orthorhombic intermetallic WCo5 (space group Cmmm, no. 65), lattice fixed to that of MnCo5; PBEsol+DMFT; γel: 32.256 mJ/(mol K²)
monoclinic intermetallic Ca8CuZn2 (space group C2/m, no. 12); DFT (r2SCAN); energy above the convex hull: 53 meV per atom; energy of cohesion: 2.20 eV per atom; density of states at the Fermi energy: 0.80 per eV per atom; unrenormalised electronic heat capacity coefficient: 20.7 mJ/(mol K²); mass density: 2.47 g/cm3
Ti6Al2N (space group I4/mmm); PBEsol+DMFT at 600 K with a fixed double counting; minimum of the magnetic-ion character at the VBM and at the CBM (DMFT, 0 if gapless or if the gap is set by a wide band): 0.00 %; electronic heat capacity coefficient by DMFT: 33.3 mJ/(mol K²)
triclinic SeTe5 (space group P1, no. 1); PET-OMAD-S (machine-learned potential); directionally averaged linear coefficient of thermal expansion (CTE) at 300 K: 1.978 ppm/K; overall Grueneisen parameter (T = 300 K): 0.122; isobaric heat capacity Cp at T = 300 K: 147.12 J/(mol K); entropy S at T = 298.15 K: 289.56 J/(mol K)
orthorhombic V3GaC (vanadium gallium carbide) (space group Cmcm, no. 63); PBEsol+DMFT; γel: 9.165 mJ/(mol K²)
monoclinic P2SSc6 (space group P21/c, no. 14); DFT (r2SCAN); energy above the convex hull: 44 meV per atom; energy of cohesion: 4.99 eV per atom; density of states at the Fermi energy: 0.87 per eV per atom; unrenormalised electronic heat capacity coefficient: 18.36 mJ/(mol K²); mass density: 3.36 g/cm3
PdSn3 alloyed with Au at 2 of 8 Pd positions; DFT (r2SCAN); volume change relative to the constituent elements: -4.56 %; heat of formation (ΔH_form): -0.2397 eV/atom; formation energy relative to competing phases: 0.0283 eV/atom
orthorhombic TmAgSe2 (thulium silver selenide) (space group P212121, no. 19); DFT (r2SCAN); isochoric heat capacity CV at T = 50 K: 48.8 J/(mol K); isochoric heat capacity CV at T = 100 K: 79.2 J/(mol K); isochoric heat capacity CV at T = 200 K: 93.6 J/(mol K); isochoric heat capacity CV at T = 298 K: 96.8 J/(mol K); isochoric heat capacity CV at T = 600 K: 99.2 J/(mol K); isochoric heat capacity CV at T = 1000 K: 99.6 J/(mol K)
tetragonal intermetallic CrPd4 (space group I4/m, no. 87); DFT (r2SCAN); energy above the convex hull: 11 meV per atom; energy of cohesion: 4.10 eV per atom; density of states at the Fermi energy: 1.00 per eV per atom; unrenormalised electronic heat capacity coefficient: 11.75 mJ/(mol K²); mass density: 10.75 g/cm3
tetragonal intermetallic LaCrAl5 (space group P4/mmm, no. 123); DFT (r2SCAN); energy above the convex hull: 193 meV per atom; energy of cohesion: 3.80 eV per atom; density of states at the Fermi energy: 0.41 per eV per atom; unrenormalised electronic heat capacity coefficient: 6.79 mJ/(mol K²); mass density: 3.82 g/cm3
trigonal intermetallic Y3PdIn2 (space group P-3m1, no. 164); PBEsol+DMFT; γel: 11.376 mJ/(mol K²)
tetragonal NbGe2 (niobium germanide) (space group I4/mmm, no. 139), lattice fixed to that of WGe2; PBEsol+DMFT; γel: 2.127 mJ/(mol K²) [expt.: NbGe2 (P6222): Sommerfeld coefficient = 7.35 mJ/(mol K²) (by heat capacity, on a single crystal)]
orthorhombic La4AgN2 (lanthanum silver nitride) (space group Cmcm, no. 63); DFT (r2SCAN); energy above the convex hull: 94 meV per atom; energy of cohesion: 4.91 eV per atom; density of states at the Fermi energy: 0.65 per eV per atom; unrenormalised electronic heat capacity coefficient: 10.71 mJ/(mol K²); mass density: 6.79 g/cm3
BaAgBi (space group P-6m2); r2SCAN+rVV10; energy above the convex hull: 39 meV per atom; energy of cohesion: 3.40 eV per atom; density of states at the Fermi energy: 0.03 per eV per atom; unrenormalised electronic heat capacity coefficient: 0.18 mJ/(mol K²); mass density: 7.58 g/cm3; SOC-corrected formation energy: -0.736 eV per atom
tetragonal intermetallic Y5MgZn4 (space group P4/mmm, no. 123); DFT (r2SCAN); energy above the convex hull: 0.0 meV per atom; energy of cohesion: 3.15 eV per atom; density of states at the Fermi energy: 0.97 per eV per atom; unrenormalised electronic heat capacity coefficient: 22.8 mJ/(mol K²); mass density: 5.13 g/cm3
MnAgAuAl (space group F-43m); DFT (r2SCAN); energy above the convex hull: 71 meV per atom; energy of cohesion: 3.52 eV per atom; density of states at the Fermi energy: 0.35 per eV per atom; unrenormalised electronic heat capacity coefficient: 3.36 mJ/(mol K²); mass density: 9.99 g/cm3; SOC-corrected formation energy: -0.256 eV per atom
tetragonal intermetallic Ta5RhPt4 (space group P4/mmm, no. 123); DFT (r2SCAN); energy above the convex hull: 17 meV per atom; energy of cohesion: 7.45 eV per atom; density of states at the Fermi energy: 0.59 per eV per atom; unrenormalised electronic heat capacity coefficient: 13.8 mJ/(mol K²); mass density: 18.53 g/cm3; SOC-corrected formation energy: -0.650 eV per atom
trigonal intermetallic Pt2Al3 (space group P-3m1, no. 164); DFT (r2SCAN); isochoric heat capacity CV at T = 50 K: 28.0 J/(mol K); isochoric heat capacity CV at T = 100 K: 65.0 J/(mol K); isochoric heat capacity CV at T = 200 K: 101.0 J/(mol K); isochoric heat capacity CV at T = 298 K: 112.5 J/(mol K); isochoric heat capacity CV at T = 600 K: 121.5 J/(mol K); isochoric heat capacity CV at T = 1000 K: 123.5 J/(mol K)
rock-salt FNa (space group Fm-3m, no. 225); DFT-PBEsol; directionally averaged linear coefficient of thermal expansion (CTE) at 300 K: 32.20 ppm/K; overall Grueneisen parameter (T = 300 K): 1.573; isobaric heat capacity Cp at T = 300 K: 47.32 J/(mol K); entropy S at T = 298.15 K: 51.74 J/(mol K) [expt.: linear thermal expansion coefficient = 33.5 10⁻⁶/K (cubic, single crystal), Grüneisen parameter = 1.51 (NaCl structure, from thermal data), heat capacity = 46.8 J/(mol K) (298 K), standard entropy = 51.46 J/(mol K) (298.15 K)]
monoclinic intermetallic Co3Ni8 (space group C2/m, no. 12); r2SCAN, harmonic; harmonic vibrational entropy at 298 K from r2SCAN: 293 J/(mol K); largest vibrational wavenumber at the Brillouin-zone centre (r2SCAN, LO shift omitted): 285 cm-1; most negative vibrational frequency with the r2SCAN meta-GGA (0 if all frequencies are real): 0 cm-1; min ω_opt(Γ) (r2SCAN, < 0 if imaginary): 117 cm-1; ⟨ωph⟩ (r2SCAN): 211 cm-1; E_ZPE (r2SCAN): 39.2 meV per atom
Sc6SnGe2Te3 (space group C2/m); DFT (r2SCAN); energy above the convex hull: 33 meV per atom; energy of cohesion: 4.62 eV per atom; density of states at the Fermi energy: 0.16 per eV per atom; unrenormalised electronic heat capacity coefficient: 4.7 mJ/(mol K²); mass density: 5.24 g/cm3; SOC-corrected formation energy: -1.117 eV per atom
orthorhombic intermetallic SrCuSn (space group Imm2, no. 44); DFT (r2SCAN); energy above the convex hull: 81 meV per atom; energy of cohesion: 3.43 eV per atom; density of states at the Fermi energy: 0.39 per eV per atom; unrenormalised electronic heat capacity coefficient: 2.73 mJ/(mol K²); mass density: 6.03 g/cm3; SOC-corrected formation energy: -0.449 eV per atom
hexagonal TiNbAlN (titanium niobium aluminum nitride) (space group P-6m2, no. 187); PBEsol+DMFT; γel: 4.732 mJ/(mol K²)
monoclinic KCrV2O7 (potassium chromium vanadium oxide) (space group P2/c, no. 13); r2SCAN+U; isochoric heat capacity CV at T = 50 K: 29 J/(mol K); isochoric heat capacity CV at T = 100 K: 80 J/(mol K); isochoric heat capacity CV at T = 200 K: 157 J/(mol K); isochoric heat capacity CV at T = 298 K: 200 J/(mol K); isochoric heat capacity CV at T = 600 K: 249 J/(mol K); isochoric heat capacity CV at T = 1000 K: 264 J/(mol K)